Q: What does r2SCAN shifted to the HSE06 gap give for CaO3 (Aea2)?
A: The onset of direct absorption at 1 per μm is 5.07 eV, the calculated onset above band gap is 0.39 eV, the onset of direct absorption at 10 per μm is 5.86 eV, the direct absorption at 589 nm is 0.00 per μm and the efficiency of an ideal solar cell 0.5 μm thick by direct absorption is 0.0 %.

Task: estimate the r2SCAN+SOC result for Na2HgF5 (P4/mmm).
Answer: volume 17.7 Å³/atom

Q: What does r2SCAN+U give for CsAcCoO4 (P21/m)?
A: The energy of formation is -2.12 eV/atom.

Q: What does r2SCAN+rVV10 give for In(101) on Nb2O5(100) (B-type pentoxide structure)?
A: The spacing is 2.33 Å.

Q: What does r2SCAN+U give for Tl2NiAsF6 (P-1)?
A: The sizes of spin moments (with spin-orbit coupling, Ni) is 1.74 μB and the sizes of spin moments (with spin-orbit coupling, As) is 0.21 μB.

Q: What does HSE06 + spin-orbit coupling give for Cu2HgGeTe3S (Cm)?
A: The undoped carriers of each sign (300 K) is 1.4e+16 per cm³, the undoped carriers of each sign (600 K) is 7.2e+17 per cm³ and the undoped carriers of each sign (900 K) is 3.9e+18 per cm³.

Q: What does r2SCAN give for Cs4UO2(PO4)2 (P42/nmc)?
A: The field gradient Vzz (P) is -3.71 ×10²¹ V/m² and the field gradient's asymmetry (P) is 0.72.

Task: estimate the HSE06+D3 result for sillenite Bi12TiO20.
Answer: elastic constant C33 144 GPa, elastic constant C44 28.6 GPa and elastic constant C66 28.6 GPa
Experiment gives it a C44 of 24 GPa (295 K).

Task: estimate the r2SCAN and HSE06 result for Ba2Cu(OH)6 (P21/c).
Answer: highest polar longitudinal frequency 3714 cm-1

Task: estimate the r2SCAN result for AgSn2Se3 (Immm) ((001)-plane biaxial strain: -2%).
Answer: density of states within about 0.2 eV of the Fermi level 0.319 states/eV per atom, energy relative to the unstrained cell 6.106 meV/atom and mean in-plane stress, positive in tension -2.030 GPa

Task: estimate the r2SCAN+rVV10 result for C8H8Cu3Na2O16 (P-1).
Answer: net moment 0.00 μB/atom

Q: What does r2SCAN+rVV10 give for C6H18Cl2O6P2Pd (Cc)?
A: The energy above hull is 162 meV/atom, the cohesive energy is 4.02 eV/atom and the density is 1.98 g/cm³.

Task: estimate the r2SCAN result for InGaS2 (I4/mcm) (for T = 300 K).
Answer: lattice thermal conductivity (a) 0.87 W/(m K), lattice thermal conductivity (b) 0.87 W/(m K) and lattice thermal conductivity (c) 4.9 W/(m K)

Q: What does GLLB-SC give for CdAs2 (cadmium diarsenide) (I4122) ((100)-plane biaxial strain: +1.6%) (remark: doubtful)?
A: The hole mass (harmonic mean over directions) is 0.830 m_e.
In experiments on unstrained CdAs2 (tetragonal, I4122), the hole mass is 0.094 m_e (single crystal, longitudinal, cyclotron resonance).

Task: estimate the r2SCAN result for Ba3Fe2IrO9 (P-3m1).
Answer: Curie Weiss temperature -862 K

Task: estimate the r2SCAN+rVV10 result for C9H16O5S (P21).
Answer: electrons per atom (filled shells, C 2p) 2.7, band centre from the valence band top (filled shells, C 2p) -5.18 eV, electrons per atom (filled shells, H 1s) 0.7, band centre from the valence band top (filled shells, H 1s) -5.21 eV, electrons per atom (filled shells, O 2p) 4.6 and band centre from the valence band top (filled shells, O 2p) -3.93 eV

Q: What does r2SCAN+rVV10 give for Pm-3m CoGa(110) on a R-3m AgScO2(0001) substrate?
A: The shortest distance across is 2.48 Å and the interface dipole is 1.02 eV.

Task: estimate the r2SCAN result for In2RuSbO8 (P2/c).
Answer: largest atomic moment 1.43 μB, magnetisation 0.00 T and lead of parallel spins over the best other order -36 meV per magnetic atom

Task: estimate the r2SCAN result for Ti6SiAs2 (P-62m).
Answer: resistivity times mean free path along worst axis 46.9 ×10⁻¹⁶ Ω m²

Task: estimate the r2SCAN+rVV10 result for C5H5Br5 (P21/c).
Answer: volume 16.0 Å³/atom
As measured, C5H5Br5 (P21/c) has a volume of 16.50 Å³/atom (150 K, diffraction).

Task: estimate the r2SCAN+rVV10 result for melt-quenched amorphous (Ta2O5)0.602(Al2O3)0.25(HfO2)0.148 (remark: a learned potential made the glass).
Answer: electronic dielectric constant 3.87 and static dielectric constant 15.7

Q: What does r2SCAN give for KNa4CuO2Te (P4/mmm)?
A: The field gradient Vzz (O) is 3.49 ×10²¹ V/m², the field gradient's asymmetry (O) is 0.00, the quadrupole coupling size (O) is 2.16 MHz, the highest NQR line (O) is 0.648 MHz, the field gradient Vzz (Te) is 17.4 ×10²¹ V/m² and the field gradient's asymmetry (Te) is 0.00.

Task: estimate the r2SCAN result for CdAuO2 (P-1).
Answer: mean Bader basin volume (Cd) 14.9 Å³, mean Bader basin volume (Au) 19.7 Å³ and mean Bader basin volume (O) 11.6 Å³

Task: estimate the dielectric-dependent PBE0 result for the a-Al0.8Dy0.2O1.5/Ge insulator-semiconductor interface (remark: a learned potential made the glass; this method failed its lab check; 4f levels left out).
Answer: calculated insulator gap 6.823 eV

Q: What does r2SCAN give for ZrTiC (C2/m)?
A: The volume is 15.2 Å³/atom.

Task: estimate the r2SCAN result for CeIrAl4Si2 (P4/mmm) (remark: metallic, and in good metals electrons carry most of the heat).
Answer: bulk over shear modulus 1.73, longitudinal sound speed 5.77 km/s, transverse sound speed 3.30 km/s, mean sound speed 3.67 km/s, Debye temperature 417 K and minimum lattice thermal conductivity 1.0 W/(m K)

Task: estimate the r2SCAN+rVV10 and r2SCAN result for Na2Mg(SO3)2·2H2O (P-1).
Answer: electron Frohlich coupling 3.56, electron polaron binding 256 meV, electron polaron mass 2.7 m_e, hole Frohlich coupling 14.5 and mean longitudinal polar phonon 69 meV

Q: What does r2SCAN give for beta-silver metavanadate (C2/m)?
A: The energy above hull is 19 meV/atom, the cohesive energy is 5.05 eV/atom and the density is 5.28 g/cm³.
Experimentally, AgVO3 (orthorhombic) has a density of 5200 kg/m³.

Q: What does r2SCAN give for BaMgPtGa2 (Imm2)?
A: The states at Fermi level with spin-orbit coupling is 0.42 per eV per atom.

Q: What does r2SCAN give for KTl (Cmce)?
A: The shear modulus is 4.2 GPa, the Young's modulus is 11.3 GPa, the Poisson ratio is 0.34, the density is 5.04 g/cm³, the hydrostatic bulk modulus is 11.7 GPa and the universal anisotropy index is 8.2.

Q: What does r2SCAN give for La3YMn4Si4 (P4mm)?
A: The largest spin moment within a sphere is 3.63 μB and the best other order less best altermagnet is -7.7 meV per magnetic atom.

Task: estimate the r2SCAN with HSE06 band edges result for a native O interstitial in Na2LuMoO4(PO4) (Ibca) (defect formation energy minimized over growth conditions).
Answer: formation energy with Fermi level in mid gap 2.16 eV